Formula; Symmetry; Case; Functional; Remark; Result; observed
AgTaWO6; R3, #146; holes; HSE06 with spin–orbit coupling; -; "highest power factor over relaxation time (300 K) 29 ×10¹⁰ W/(m K² s); highest power factor over relaxation time (600 K) 33 ×10¹⁰ W/(m K² s); highest power factor over relaxation time (900 K) 31 ×10¹⁰ W/(m K² s)"; -
NaZr3O6; Cm, #8; -; GGA-PBEsol; -; density of states within about 0.2 eV of the Fermi level 0.332 states/eV per atom; -
MnGa2TeO8; Cmmm; (010) surface, ending in 2 O over MnGa2TeO4; r2SCAN+U; -; calculated gap at face 1.46 eV; -
TiWIr6; P4/mmm, #123; -; r²SCAN; -; "reflectance (450 nm) 65 %; reflectance (550 nm) 64 %; reflectance (633 nm) 64 %; reflectance (650 nm) 63 %"; -
CsInTe2; C2/c, #15; -; revPBE; -; formation energy -0.78 eV/atom; -
V8WMo4; Cm, #8; -; r²SCAN; -; "states at the Fermi level per eV per atom of its element (V 3d) 1.03; states at the Fermi level per eV per atom of its element (W 5d) 0.41; states at the Fermi level per eV per atom of its element (Mo 4d) 0.43"; -
BaAuInO4; I4/mcm, #140; -; r²SCAN; -; calculated least direct gap 2.84 eV; -
Nb3Mo2Fe; Cmmm, #65; -; r²SCAN; -; magnetic moment 0.22 μB/atom; -
tin(II) sulfide (SnS); I4/m, #87; 119Sn Mössbauer spectrum; r2SCAN+rVV10; -; "isomer shift against CaSnO3 or SnO2 (Sn) 3.12 mm/s; quadrupole splitting (Sn) 1.41 mm/s; field gradient Vzz (Sn) -15.8 ×10²¹ V/m²; field gradient's asymmetry (Sn) 0.68"; -
LiBi2TaS6; R3, #146; -; r²SCAN; -; formation energy -0.80 eV/atom; -
MnCoAl12; Amm2; neutral Mn-on-Al antisite (next to 9 Al and 2 Co), 42-atom cell; r²SCAN; doubtful; "density of states within about 0.4 eV of the Fermi level 0.305 states/eV per atom; spin polarisation near the Fermi level -5.68 %; net spin moment of the cell 4.323 μB; largest spin moment on one atom 3.681 μB"; -
(NH4)4Rh(NO3)Cl6; R32, #155; -; r2SCAN+rVV10; "has imaginary modes; without LO-TO splitting"; highest zone-center phonon 3383 cm-1; -
ZnPdF6; R-3, #148; (0001) facet, top layer half a plane of Zn, then 3 F, from the bulk band edges; r²SCAN; -; surface ionization energy 10.18 eV; -
InGa3N4; Pmm2, #25; -; PET-OMat-S (machine-learned potential); -; formation energy -0.34 eV/atom; -
potassium uranate (K2UO4); Cmmm, #65; -; r2SCAN50; -; calculated smallest direct gap 7.803 eV; -
CsK3Bi2O5; Cm, #8; -; HSE; -; calculated band gap 3.96 eV; -
RbAg2AuS2; C2/m, #12; -; r2SCAN+rVV10 shifted to the HSE06 gap; -; "calculated onset above band gap 0.61 eV; onset of direct absorption at 10 per μm 3.25 eV; direct absorption at 589 nm 0.00 per μm; efficiency of an ideal solar cell 0.5 μm thick by direct absorption 3.7 %"; -
magnesium metagermanate (MgGeO3); Pmma, #51; -; r²SCAN; -; electron effective mass 0.36 m_e; -
In3Al3PAs5; P1, #1; Sn at the P position, substitution level 1/4; GGA-PBEsol; -; substitution energy 1.84 eV; -
NaCd2PuO6; R3, #146; -; r2SCAN+U; -; "sizes of spin moments (with spin-orbit coupling, Pu) 1.18 μB; net spin moment (with spin-orbit coupling) 0.97 μB per formula unit"; -
NaCl-type lanthanum monotelluride; -; -; rVV10; -; bulk modulus 55 GPa; bulk modulus = 60.6 GPa
α-tin; -; -; vdW-DF-cx; -; "elastic constant C33 60.3 GPa; elastic constant C44 27.1 GPa; elastic constant C66 27.1 GPa"; C44 = 36.2 GPa (semiconducting form)
R-3c InF3(10-14) grown on R-3c Al2O3(11-23); -; -; r2SCAN+rVV10; -; "work of separation 2.20 J/m²; shortest distance across 1.72 Å; interface dipole 1.61 eV"; -
K2SnTe5; I4/mcm, #140; -; HSE; -; calculated band gap 1.12 eV; -